Simulation summary

tetragonal Sc2Ni2Cu in P4/mbm, tetragonal by r2SCAN -> nearest neighbours (Ni–Ni) 2.43 Å, nearest neighbours (Sc–Ni) 2.54 Å, nearest neighbours (Ni–Cu) 2.63 Å
CoCu5 in P4/mmm, on the lattice of CoPt5 by MACE-MPA-0 (machine-learned potential) -> lowest optical phonon at the zone centre (negative if imaginary) 54.67 cm⁻¹
trigonal MgLaNi2Ga2 in P-3m1, trigonal by PBEsol -> bulk modulus 92 GPa
tetragonal Ti2Pd2AlSb in I-42d, tetragonal, N substituting for Sb (N_Sb), in the growth limit that most favours this defect by r²SCAN with HSE06 band edges (remark: further charges may be stable) -> formation energy with Fermi level at valence band top (charge +2) 5.87 eV, formation energy with Fermi level at valence band top (charge 0) 5.87 eV, formation energy with Fermi level at valence band top (charge -1) 6.49 eV, formation energy with Fermi level at valence band top (charge -3) 8.23 eV, formation energy with Fermi level at valence band top (charge -4) 9.28 eV
orthorhombic BaNi5P2 in Immm, orthorhombic by r2SCAN -> resistivity times mean free path along worst axis 37.4 ×10⁻¹⁶ Ω m²
orthorhombic BaHgSnS4 in Ama2, orthorhombic by r²SCAN+rVV10 -> volume 27.9 Å³ per atom [expt.: BaHgSnS4 (Pnn2): volume = 27.66 Å³/atom (diffraction)]
tetragonal ZrGaZn2 in I4/mmm, tetragonal, in the ZrGaAl2 lattice by r2SCAN -> density of states within about 0.2 eV of the Fermi level 0.698 states/eV per atom, mean Fermi velocity 4.822 10⁵ m/s
K2Na2Ba3SrIr12Ge12 in P4mm by r2SCAN -> volume 21.5 Å³ per atom
orthorhombic Ta4CuAg2 in Cmmm, orthorhombic by EAM (force field) -> bulk modulus 152 GPa
tetragonal Sc2MgAu2 in P4/mbm, tetragonal by r2SCAN -> field gradient Vzz (Sc) 2.66 ×10²¹ V/m², field gradient's asymmetry (Sc) 0.15, quadrupole coupling size (Sc) 14.2 MHz, highest NQR line (Sc) 3.03 MHz, field gradient Vzz (Mg) 1.97 ×10²¹ V/m², field gradient's asymmetry (Mg) 0.00
orthorhombic Fr2Pd3Te4 in Fmmm, orthorhombic by r²SCAN+rVV10 -> volume 33.7 Å³ per atom
ScZrSnC in P-6m2 by PET-OMAD-S (machine-learned potential) -> bulk modulus 104 GPa